Simulation summary

crystal, symmetry, system, method, remark, result, experimental value
D022 Ni₃V, I4/mmm, -, linear response in r2SCAN, -, electron-phonon mass enhancement parameter λ at the r2SCAN level 0.19, -
CoFeCeB₆, Imm2, -, r2SCAN, -, formation energy per atom -0.47 eV atom⁻¹, -
Bi2MoO6, Pca21, -, r2SCAN, -, formation energy per atom -1.75 eV atom⁻¹, -
lead manganite, Pnma, -, r2SCAN+U, -, calculated density 8.89 g/cc; E_hull (compound itself excluded from the hull) 127 meV per atom; density of states at the Fermi energy 0.29 per eV per atom, -
rock-salt scandium nitride, -, -, WC, -, "near-Fermi-level density of states (DOS, window half-width ≈ 0.2 eV) 0.028 states/eV per atom", -
N-phase sodium niobate(11-20) surface, -, slab thickness = 11.0 Å, PBE0@PBE, -, calculated E_gap 5.19 eV, "bulk NaNbO3 (Pbcm): band gap = 3.78 eV (295 K, spectroscopic ellipsometry)"
SnSi₂, P3m1, -, PBE0, -, calculated E_gap 1.38 eV, -
Al₃GaAs₄, P-43m, in the InAl₃As₄ lattice, PBEsol, -, calculated E_gap 0.92 eV, "unstrained Ga0.25Al0.75As (alloy, F-43m): band gap = 2.0 eV (300 K, indirect, Schottky barrier photoresponse)"
Mg3Ni5Ga2H3, Pmmm, -, r2SCAN, -, calculated density 6.12 g/cc; E_hull (compound itself excluded from the hull) 65 meV per atom; atomisation energy per atom 3.42 eV atom⁻¹; density of states at the Fermi energy 0.28 per eV per atom, -
manganese niobate, C2/m, -, r2SCAN+U, -, maximum atomic magnetic moment μ_max 4.19 μ_B; saturation magnetization 0.00 T; ferromagnetic stabilization energy relative to the lowest competing magnetic order -2 meV per magnetic atom, -
BePtIrTc, P4mm, -, r2SCAN, -, calculated E_gap 0.00 eV, -
PbSnSTe, R3m, -, SCAN, doubtful: the gap is so narrow that the bands may be inverted, directionally averaged hole effective mass (harmonic mean) 0.076 mₑ, -
Al₂GaN₃, P3m1, +3% uniaxial strain parallel to [0001], PBEsol, -, static dielectric constant κ 9.3, -
trichloroisocyanuric acid, P-62m, -, r2SCAN+D4, -, formation energy per atom -0.27 eV atom⁻¹, -
rock-salt hafnium nitride, -, -, rSCAN, -, "near-Fermi-level density of states (DOS, window half-width ≈ 0.4 eV) 0.285 states/eV per atom", -
cubic perovskite cesium cadmium fluoride, Pm-3m, -, PBE, -, Voigt–Reuss–Hill shear modulus 23.98 GPa; Hill-averaged Young's modulus 62.66 GPa; elastic modulus C11 92.80 GPa; elastic modulus C12 34.66 GPa; elastic modulus C44 21.07 GPa, "shear modulus = 28.5 GPa (single crystal), C11 = 107.8 GPa (elastic wave velocities), C12 = 40.5 GPa (elastic wave velocities), C44 = 25 GPa (elastic wave velocities)"
Ni₂NbSi₂, I4/mmm, -, PBE, -, formation energy per atom -0.59 eV atom⁻¹, -
VLiCsTe₂, I-4m2, -, PBE, -, calculated density 4.50 g/cc; E_hull (compound itself excluded from the hull) 92 meV per atom; atomisation energy per atom 3.19 eV atom⁻¹; density of states at the Fermi energy 0.54 per eV per atom, -
hcp Y, P63/mmc, at 1 GPa, MEAM (force field), -, volume per atom 32.5 Å³/atom, Y (P63/mmc) at ambient pressure: volume = 33.79 Å³/atom (diffraction)
WSi, Pm-3m, in the RuSi lattice, MS2, -, "near-Fermi-level density of states (DOS, window half-width ≈ 0.2 eV) 0.943 states/eV per atom; average Fermi velocity 5.361 10⁵ m/s", -
Ti₂ThSrO₆, Pmc2₁, -, r2SCAN+U, -, net magnetic moment μ 0.00 μB/atom, -
high-pressure orthorhombic iron tetraphosphide, -, -, "r2SCAN, of the electrons alone", -, index of refraction 4.156; linear birefringence 0.208, -
CuAu-ordered GaAlN2, P-4m2, +0.5% biaxial strain in the (001) plane, GW (G0W0 from PBE), -, calculated E_gap 4.27 eV, -
SnSb2Te4, R-3m, "sheet, 1 layer", LDA, -, cleavage energy E_cl 0.31 J m-2, -